Simulation summary

Q: What does r2SCAN give for a random solid solution of Cr1−xMox (x = 0.25) [#229]?
A: The energy of mixing is 91.0 meV/atom, the mixing enthalpy interaction parameter is 0.485 eV per shared site, the crystal density is 7.66 g/cc and the excess volume relative to Vegard's law is 0.3 %.

Q: What does r2SCAN give for HfPd2 [Cmcm]?
A: The formation energy is -0.81 eV/atom.

Q: What does r2SCAN give for orthorhombic AgCuZrS3 [#63]?
A: The highest infrared-active longitudinal optical mode frequency is 334 cm^-1.

Task: estimate the r²SCAN+SOC result for rhombohedral RbBe2ScCl8 [#148].
Answer: r2SCAN band gap with spin-orbit coupling 3.28 eV

Q: What does r2SCAN give for LaAl8 [I4/mmm] (remark: metallic, and in good metals electrons carry most of the heat)?
A: The B/G is 2.66, the longitudinal sound velocity is 5.32 km s⁻¹, the shear wave velocity is 2.66 km s⁻¹, the average sound velocity is 2.99 km s⁻¹, the Debye characteristic temperature is 334 K and the κL,min is 0.84 W/(m·K).

Q: What does r2SCAN give for tetragonal SrN2 (strontium diazenide) [#139]?
A: The net spin moment is 0.00 Bohr magnetons per atom.

Task: estimate the r²SCAN+rVV10 result for tetragonal Y4Bi2N [#139].
Answer: density of states at the Fermi level 0.71 per eV per atom

Q: What does SG4 give for an omega-titanium(10-11) slab (thickness t = 11.4 Å)?
A: The DOS within ~0.2 eV of EF is 1.458 states/eV per atom.

Q: What does r²SCAN+rVV10 give for the rutile-type SnO2(110)/Ni(001) interface?
A: The interfacial distance is 1.50 Å.

Q: What does OFR2 give for Pt substituting for Nb (site 2 of 2) in NbSe2 [P63/mmc] (1 in 16) (remark: doubtful: it includes the strain energy of another functional's geometry)?
A: The substitution energy is 2.20 eV.

Q: What does r2SCAN give for orthorhombic YBi2SbO8 [#65]?
A: The C11 is 311 GPa, the C12 is 7.3 GPa, the C13 is 101 GPa, the C22 is 303 GPa, the C23 is 132 GPa and the C33 is 319 GPa.

Q: What does r2SCAN give for CrAgAu6 [P4/mmm]?
A: The DOS(EF) (with SOC) is 0.29 per eV per atom.

Task: estimate the r2SCAN result for tetragonal HfSnO4 [#109] (calculated at 300 K).
Answer: intragranular κ_lat along the a axis (grain size 100 nm) 10 W/(m·K), lattice thermal conductivity along the b axis within a single 100 nm grain 10 W/(m·K) and κL along c in a single 100 nm grain 14 W/(m·K)

Q: What does r²SCAN+rVV10 with HSE06 band edges give for a substitutional antimony impurity at the tin site in orthorhombic Ag2CdSnSe2S2 [#42] (in the growth environment that most promotes this defect)?
A: The formation energy in the +1 charge state with the Fermi level at the valence band maximum is 0.22 eV, the formation energy in the 0 charge state with the Fermi level at the valence band maximum is 0.88 eV and the formation energy in the -1 charge state with the Fermi level at the valence band maximum is 1.91 eV.

Task: estimate the r2SCAN result for monoclinic Ca2Cu3Al9 [#15].
Answer: ħω_p 3.09 eV, rms electron group velocity at EF 3.99 ×10⁵ m/s, product of resistivity and mean free path 22.2 ×10⁻¹⁶ Ω m², lowest plasma frequency ωp 2.93 eV, maximum plasma frequency 3.38 eV and resistivity scaling figure of merit ρλ for the best axis 19.1 ×10⁻¹⁶ Ω m²

Task: estimate the r2SCAN result for Nb5Ir [Cmmm].
Answer: bulk modulus B0 212 GPa

Task: estimate the r2SCAN result for tetragonal AgBS2 [#122] (calculated at 600 K).
Answer: median mean free path Λ of thermal energy carriers 1.6 nm, median speed of heat-carrying phonons 2.0 km s⁻¹ and median relaxation time of heat-carrying phonons 1.5 ps

Q: What does r2SCAN give for KGaH2 [Cmcm]?
A: The bulk modulus B0 is 22 GPa.

Task: estimate the r2SCAN result for Al2AmCmO6 [Imm2].
Answer: local magnetic moment on Am -5.47 Bohr magnetons and μCm 6.42 Bohr magnetons

Task: estimate the r²SCAN+D3(BJ) result for tetragonal CdHgTe2 [#123].
Answer: DOS within ~0.2 eV of EF 0.441 states/eV per atom and Fermi-surface average of vF 6.192 10⁵ m/s

Task: estimate the r²SCAN with HSE06 band edges result for an oxygen vacancy defect in triclinic Hg2P2O7·2H2O [#2] (chemical potentials from equilibrium with the compound's decomposition products, position 2i, (x, y, z) = (0.12, 0.17, 0.56)) (remark: further charges may be stable).
Answer: formation energy for EF in the middle of the band gap 1.35 eV

Q: What does r²SCAN+rVV10 give for the cubic MgSe(100)/tetragonal AgAlSe2(101) interface?
A: The work of interfacial separation is 0.33 J/m², the minimum atom–atom distance between film and substrate is 2.46 Å and the dipole potential step across the interface is -0.80 eV.

Task: estimate the r2SCAN result for orthorhombic KTeF5 (potassium pentafluorotellurate) [#57].
Answer: atomic volume 17.3 Å³ per atom
When KTeF5 (Pbcm) is measured, the volume is 17.48 Å³/atom (diffraction).

Q: What does r2SCAN give for tetragonal Ca4SiSb [#123]?
A: The ρ × λ (worst axis) is 34.1 ×10⁻¹⁶ Ω m².